tetragonal C8H9F8N4NiSb (P4/nmm, no. 129)
functional: r2SCAN+rVV10
mean atomic volume: 9.8 Å3/atom

quadruple perovskite Cu3DyFe4O12
functional: r2SCAN+U
mean atomic volume: 10.0 Å3/atom
measured: volume 9.78 Å³/atom (300 K, diffraction)